Computed values

* ScAuAl₂ (Cmcm): DFT (r2SCAN) resistivity times mean free path along worst axis 28.0 ×10⁻¹⁶ Ω m²
* AgGaTeS (Cc), interstitial hydrogen: r²SCAN+rVV10, against HSE06's band edges defect's deepest level, from the nearer band edge 0.57 eV, defect's donor level, below the conduction-band bottom 0.57 eV, defect's acceptor level, above the valence-band top 1.06 eV, formation energy of interstitial H⁺ at the valence-band top 0.80 eV
* Na(110) on top of SnO(001): r²SCAN+rVV10 (remark: this method failed its lab check) work of separation 0.29 J/m², work of adhesion (at most twice the metal's surface energy) 0.29 J/m², contact angle 83 degrees
* Co₅MnSe₈ (F4̄3m), 600 K: DFT (r2SCAN) cubic forces at classical thermal displacements percent of harmonic 23, four phonon percent of heat carrying phonons scattering 7, tunnelling percent of conductivity 4
* Pt₂Al (Pnma), 300 K: DFT (r2SCAN) cubic forces at classical thermal displacements percent of harmonic 19, four phonon percent of heat carrying phonons scattering 10, tunnelling percent of conductivity 7
* film of Sb₂S₃(100) [Pnma] on BaSrTi₂O₆(100) [I4mm] [perovskite (110)]: r²SCAN+rVV10 work of separation 0.33 J/m², shortest distance across 2.66 Å, interface dipole -0.26 eV
* Ba₂S₃ (I4₁md): at 0 K, r²SCAN+rVV10 largest clamped Pockels coefficient r 4.88 pm/V, largest clamped n³r 50.2 pm/V, clamped n³r over the permittivity along the field in the best direction 5.054 pm/V
* Cs₂Ag₂GeS₄ (Fddd): r²SCAN+rVV10 mean electron effective mass 0.38 electron masses
* AuCu3-type ScIn₃ (Pm3̄m): DFT (r2SCAN) absorption of a small sphere in water (400 to 700 nm) 14 μm²/μm³, absorption of a small sphere in water (700 to 1350 nm) 3.3 μm²/μm³
* CaYCuSe₃ (Cmcm): hybrid DFT (HSE06) computed least direct gap 2.13 eV, computed band gap with spin-orbit coupling 1.78 eV
* LaAgZnAs₂ (P3m1): DFT (r2SCAN) shear modulus 17.8 GPa, Young's modulus 49.3 GPa, Poisson ratio 0.39, density 6.72 g/cm³, hydrostatic bulk modulus 73.8 GPa, universal anisotropy index 9.8
* SiGe(100) contacted by HfGe₂: DFT (r2SCAN) interface energy 1.03 J/m²
* Zn₃(AsO₄)₂ (P2₁/c): DFT (r2SCAN) mean on site force constant (Zn) 159 N/m, mean on site force constant (As) 784 N/m, mean on site force constant (O) 268 N/m
* V2O5 (Pnma): HSE06+D3 volume 12.5 Å³ per atom [measured: V2O5 (Pmmn): volume 12.80 Å³/atom (292 K, diffraction)]
* CaIr2Zn5 (Immm): DFT (r2SCAN) permittivity at 633 nm (ε1) -4.5, permittivity at 633 nm (ε2) 20
* CuScS₂ (I4̄2d): hybrid DFT (HSE06) (remark: without LO-TO splitting) highest zone-center phonon frequency 361 cm⁻¹
* Li₂EuSiO₄ (P3₁21), 600 K: DFT (r2SCAN) lattice thermal conductivity within one 100 nm grain (a) 1.7 W/(m K), lattice thermal conductivity within one 100 nm grain (b) 1.7 W/(m K), lattice thermal conductivity within one 100 nm grain (c) 1.6 W/(m K)
* Ti₅Ga₃S (P6₃/mcm): DFT (r2SCAN) bulk modulus 129 GPa
* 2H-ZnS, [0001]–[11̄00] shear strain: +0.75%: DFT (r2SCAN) static dielectric constant 8.4 [measured: unstrained ZnS (F-43m): static permittivity 8.9 (300 K, oscillator fit to infrared reflectivity)]
* YZrIn₆ (P4/mmm): DFT (r2SCAN) elastic constant (C11) 105 GPa, elastic constant (C12) 52.2 GPa, elastic constant (C13) 52.1 GPa, elastic constant (C33) 105 GPa, elastic constant (C44) 24.3 GPa, elastic constant (C66) 23.0 GPa
* CaRhCoP₂ (I4̄m2): DFT-PBEsol net magnetic moment 0.11 μB per atom
* LaRu₂GeC (Cmcm): DFT (r2SCAN) mean interband ε2 from 800 to 2500 nm 28
* SrAu₁₁Ge (C2/m): DFT (r2SCAN) mean Bader basin volume (Sr) 18.3 Å³, mean Bader basin volume (Au) 19.9 Å³, mean Bader basin volume (Ge) 14.5 Å³
* YLu₂As₃ (I4/mmm): SevenNet-l3i5 (machine-learned potential) elastic constant C44 32.68 GPa, Poisson's ratio (Hill average) 0.273, longitudinal speed of sound in a polycrystal 4.208 km/s, transverse speed of sound in a polycrystal 2.353 km/s, elastic Debye temperature 271.0 K
* YPd₂Au₅ (Pbam): DFT (r2SCAN) interband ε2 (0.5 eV) 84, interband ε2 (0.75 eV) 51, interband ε2 (1 eV) 39, interband ε2 (1.25 eV) 29, interband ε2 (1.5 eV) 23, interband ε2 (2 eV) 16
* Ti3Ta (Imm2): DFT (r2SCAN) elastic constant (C11) 238 GPa, elastic constant (C12) 82.7 GPa, elastic constant (C13) 106 GPa, elastic constant (C22) 207 GPa, elastic constant (C23) 77.6 GPa, elastic constant (C33) 180 GPa
* ZrAg₅ (Cmmm), lattice fixed to that of ZrPd₅: DFT-PBEsol lowest optical phonon at the zone centre (negative if imaginary) 133.3 cm⁻¹
* Rb₂PbU₃S₈ (R3m): r²SCAN+rVV10 magnetisation 0.15 T
* BaPt₄Si₄ (I4/m): DFT (r2SCAN) absorption of a small sphere in water (400 to 700 nm) 8.6 μm²/μm³, absorption of a small sphere in water (700 to 1350 nm) 5.1 μm²/μm³
* TaNbW₂ (P4/mmm): DFT (r2SCAN) states at the Fermi level per eV per atom of its element (Ta 5d) 0.49, states at the Fermi level per eV per atom of its element (Nb 4d) 0.49, states at the Fermi level per eV per atom of its element (W 5d) 0.67
* Mg5CrAs4 (I212121): r²SCAN+rVV10 largest atomic moment 3.51 μB, magnetisation 0.20 T, size of the spin polarisation at Fermi level 100 %, lead of parallel spins over the best other order 52 meV per magnetic atom
* Zr₂Co₂NiCuIn₂ (P4̄m2): DFT (r2SCAN) density 8.59 g/cm³, cohesive energy 4.62 eV/atom, states at Fermi level 0.332 per eV per atom